Within rMGGAC, the (100) face of orthorhombic Sr$_{2}$Pd$_{2}$Ga [Immm] (8.6 Å thick film) is found to have a density of states within about 0.2 eV of the Fermi energy of 0.656 states/eV per atom.

Within PBEsol+SOC, monoclinic Pd$_{4}$Au [C2/m] is found to have a theoretical electronic band gap of 0.0 eV.

Within r²SCAN, Mn4RhS8 [C2/m] is found to have an elastic stiffness constant C$_{11}$ of 102 GPa, an elastic stiffness constant C$_{12}$ of 44.7 GPa, an elastic stiffness constant C$_{13}$ of 28.9 GPa, an elastic stiffness constant C$_{22}$ of 137 GPa, an elastic stiffness constant C$_{23}$ of 30.4 GPa and an elastic stiffness constant C$_{33}$ of 99.6 GPa.

Within DFT-LDA, titanium aluminum carbide 312 MAX phase is found to have an average volume per atom of 12 A^3/atom.

monoclinic Mg(H$_{2}$SO$_{4}$)$_{2}$(HSO$_{4}$)$_{2}$ [P2$_{1}$/c] was studied in r2SCAN+rVV10 shifted to the HSE06 gap, where its direct absorption onset at α = 1 μm⁻¹ equals 9.44 eV, its theoretical offset of the absorption onset above the band gap equals 1.13 eV, its direct absorption onset at α = 10 μm⁻¹ equals 10.22 eV, its α$_{direct}$ at λ = 589 nm equals 0.00 per μm and its photovoltaic efficiency limit of a 0.5 μm film from direct optical transitions equals 0.0 %.

Within r2SCAN with HSE06 band edges, SiGe (100) contacted by ScPd$_{2}$Ga (remark: this method failed its lab check) is found to have a Φ$_{Bn}$ of 0.35 eV and a Φ$_{Bp}$ of 0.68 eV.

tetragonal CuO (copper(II) oxide) [P4$_{2}$/m] was studied in r2SCAN+U, where its modulus of elasticity in shear equals 45 GPa and its E-modulus equals 125 GPa. Measurements on CuO (C2/c) find a shear modulus of 47 GPa (polycrystal, measured elastic data extrapolated to full density) and a Young's modulus of 125 GPa (polycrystal, measured elastic data extrapolated to full density).

Within r²SCAN, the (10$\bar{1}$0) face of hexagonal Er$_{3}$Co$_{2}$Ga$_{4}$ [P$\bar{6}$] is found to have a surface formation energy of 1.4 J m-2.